Computed values

Within r2SCAN, Ru₃MgY₄ (P4/mmm, no. 123) is found to have an average QTAIM charge of Y of 1.42 e, an average QTAIM charge of Mg of 0.87 e and an average QTAIM charge of Ru of -2.18 e.
H diffusing interstitially in Sc₂O₃ (bixbyite, 1+ charge state) was studied in HSE06 (remark: this method missed its lab check), where its three-dimensional diffusion barrier equals 0.94 eV.
Within r2SCAN, AlIrNiNb (I4̄m2, no. 119) is found to have an interband ε2 at 3 eV of 18 and an interband ε2 at 5 eV of 11.
Within r2SCAN, Hf₂La₂O₅Se₂ (I4/mmm, no. 139) is found to have an electron–LO-phonon coupling constant αe of 1.91, a polaron binding energy for electrons of 108 meV and a conduction-band polaron mass of 1.1 m_e.
Within r2SCAN, LaZr2Zn9 (R-3m) is found to have a single-crystal elastic constant C11 of 166 GPa, a single-crystal elastic constant C12 of 60.8 GPa, a single-crystal elastic constant C13 of 65.0 GPa, a single-crystal elastic constant C33 of 159 GPa, a single-crystal elastic constant C44 of 64.0 GPa and a single-crystal elastic constant C14 of -1.8 GPa.
Within r2SCAN+rVV10, UBr₃Cl (C2/m, no. 12) is found to have an opposite-spin valence band edge below the VBM of 1.05 eV and an energy separation between the spin-up and spin-down conduction band minima of 0.97 eV.
CuMg₂Ca₂ (Ibam, no. 72) was studied in r2SCAN, where its mean Ca Bader volume equals 18.9 Å^3, its mean Mg Bader volume equals 30.2 Å^3 and its mean Cu Bader volume equals 35.2 Å^3.
Within r2SCAN+SOC, free carriers (electrons) in Al₃LaO₆ (C2/c, no. 15) is found to have a peak τ-scaled power factor σS²/τ at 300 K of 2.8 ×10¹⁰ W/(m K² s), a peak τ-scaled power factor σS²/τ at 600 K of 7.7 ×10¹⁰ W/(m K² s) and a peak τ-scaled power factor σS²/τ at 900 K of 13 ×10¹⁰ W/(m K² s).
Within optB86b-vdW, monoclinic Sn₅Cu₆ is found to have an isotropic modulus of rigidity of 38.2 GPa, an E (polycrystalline average) of 99.9 GPa, an effective isotropic Poisson ratio of 0.307, a C11 of 145 GPa, a C12 of 59.8 GPa and a C13 of 57.2 GPa. Experiment gives it a shear modulus of 32.68 GPa (293 K, from Young's modulus and Poisson's ratio measured in compression), a Young's modulus of 112.3 GPa (nanoindentation) and a Poisson's ratio of 0.31 (ultrasonic pulse-echo).
Within r2SCAN shifted to the HSE06 gap, KLiCrO4 (Pna21) is found to have a static refractive index n(0) of 1.85, an electronic part of the relative permittivity (εel) of 3.44, an index of refraction at 589 nm of 1.91, a birefringence in the long-wavelength limit of 0.007, a birefringence at 589 nm of 0.008 and an Abbe value of 19.
Within r2SCAN, Fe₅Mn₂ (P1̄, no. 2) is found to have a manganese 3d density of states at the Fermi energy per eV per manganese atom of 0.62 and an iron 3d density of states at the Fermi energy per eV per iron atom of 0.57.
Within r2SCAN, a V₅S₈(101) slab (C2/m, no. 12) is found to have a surface energy of 0.56 J/m^2.
Within r2SCAN+rVV10, Ba₄Te₃S (Pmmm, no. 47) is found to have a single-crystal elastic constant C44 of 12.9 GPa, a single-crystal elastic constant C55 of 36.7 GPa and a single-crystal elastic constant C66 of 12.9 GPa.
Within r2SCAN+rVV10 shifted to the HSE06 gap, ThAg₂NaCl₈ (P2/m, no. 10) is found to have a calculated absorption edge offset above Eg of 0.06 eV, a threshold energy for direct absorption of 10 per micrometer of 0.38 eV, a direct absorption coefficient at 589 nm of 9.4 per μm and an ideal solar cell efficiency for a 0.5 μm thick absorber with direct absorption only of 2.9 %.
BeTe (F4̄3m, no. 216) was studied in r2SCAN, harmonic, where its lowest Γ-point optical phonon frequency (r2SCAN, negative if imaginary) equals 455 1/cm, its ω_max(Γ) (r2SCAN, no LO-TO splitting) equals 455 1/cm, its minimum r2SCAN phonon frequency at cell-doubling zone-boundary points (negative if imaginary) equals 72 1/cm, its r2SCAN most negative phonon frequency (0 if no imaginary modes) equals 0 1/cm, its maximum phonon frequency (r2SCAN) equals 537 1/cm and its centre of gravity of the r²SCAN vibrational density of states equals 280 1/cm. In the lab, BeTe (F-43m) shows a highest zone-centre phonon of 461 cm⁻¹ (film, Raman scattering).
Within r2SCAN+rVV10, NpSeI (Pmmn, no. 59) is found to have an E_coh of 4.65 eV per atom, a mass per unit volume of 6.51 g/cm3 and a ΔHf (incl. SOC) of -1.547 eV per atom.
Within rev-vdW-DF2, neutral antisite Ni on the In sublattice in In₄AgNi (P4/mmm, no. 123) (pure-element reservoirs, 24-atom supercell) (remark: doubtful: it includes the strain energy of another functional's geometry) is found to have a defect formation energy of 0.88 eV.
V16SiC4 (C2/m) was studied in r2SCAN, where its density of electronic states at εF equals 0.66 per eV per atom.
EuBaH₂Cl₂ (Imma, no. 74) was studied in PBEsol, where its E_form equals -1.62 eV per atom.
Within r2SCAN, Ni₁₂La (I4/mmm, no. 139) is found to have a 5d-projected electron count per La site in the occupied bands of 2.6, a normalized first moment of the occupied La 5d projected density of states about EF of -3.12 eV, a 4f-projected electron count per La site in the occupied bands of 0.3, a normalized first moment of the occupied La 4f projected density of states about EF of -2.03 eV, a 3d-projected electron count per Ni site in the occupied bands of 8.8 and a normalized first moment of the occupied Ni 3d projected density of states about EF of -2.22 eV.
Within HSE06, T′-phase CuSm₂O₄ is found to have an electronic part of the relative permittivity (εel) of 4.66, a refr. index of 2.16, a refractive index anisotropy (Δn) of 0.270, a reflectivity below the band gap of 0.135 and an αe of 12.0 Å³ per formula unit. As measured, CuSm2O4 (I4/mmm) has an electronic permittivity of 6.5 (single crystal, in the basal plane, 300 K, infrared reflectance).
Within r2SCAN+rVV10 with HSE06 band edges, substitutional N on the Se site in ZrIn₃Sc₃Se₈ (R3̄m, no. 166) (Wyckoff site 18h, x = 0.17, y = 0.83, z = 0.57, growth conditions giving the lowest defect formation energy) is found to have a formation energy ΔEf with the Fermi level at the center of the bandgap of 1.05 eV.
AuCdCsS₂ (Cmme, no. 67) was studied in r2SCAN+rVV10, where its 5p-projected electron count per Cs site in the occupied bands equals 6.0, its VBM-referenced center of mass of the occupied Cs 5p partial DOS equals -8.27 eV, its 4d-projected electron count per Cd site in the occupied bands equals 10, its VBM-referenced center of mass of the occupied Cd 4d partial DOS equals -7.99 eV, its 5d-projected electron count per Au site in the occupied bands equals 9.6 and its VBM-referenced center of mass of the occupied Au 5d partial DOS equals -3.05 eV.
K₄Ni(N₃)₆·2H₂O (P1̄, no. 2) was studied in r2SCAN shifted to the HSE06 gap, where its 589 nm refractive index for polarization 7° off the c-axis equals 1.59, its refractive index at 589 nm for light polarized at 7° to a equals 1.62 and its refractive index at 589 nm normal to the ac plane equals 2.12.
Nb on Ge(110) was studied in r2SCAN with HSE06 band edges, where its n-type barrier height equals 0.66 eV and its p-type barrier height equals -0.01 eV.
Within OFR2, an Al₅Ti₄(110) slab (I4/mmm, no. 139) (18.3 Å thin film) is found to have an electronic DOS in a window of about ±0.2 eV centered on the Fermi energy of 0.892 states/eV per atom.
Within HSE06, a random alloy of Hf0.9Zr0.1S3 (P21/m) is found to have a calculated Eg (with SOC) of 1.96 eV, a calculated Eg (direct) of 2.02 eV and a calculated band-gap bowing of 0.06 eV.
HfPt₂O₆ (P3̄1m, no. 162) was studied in r2SCAN, where its hull distance equals 69 meV/atom, its E_coh equals 5.48 eV per atom, its mass per unit volume equals 10.78 g/cm3 and its ΔHf (incl. SOC) equals -1.636 eV per atom.
Within r2SCAN+rVV10, MgCu₂SiTe₄ (I4̄2m, no. 121) (at T = 300 K) is found to have a κL,a of 6.5 W/mK, a b-axis lattice thermal conductivity of 6.5 W/mK and a κL along c of 5.2 W/mK.
SiH₃Te (P1̄, no. 2) was studied in r2SCAN+rVV10, where its splitting of the top two valence bands equals 2.05 eV.
Within HSE06, InCuSbSe₄ (Imma, no. 74) (same cell size and shape as CuInSbS₄) is found to have a calculated energy band gap of 0.00 eV.
Bi₄Cu₃La₃ (I4̄3d, no. 220) was studied in r2SCAN+rVV10 (remark: without LO-TO splitting), where its highest optical phonon frequency at Γ equals 162 1/cm.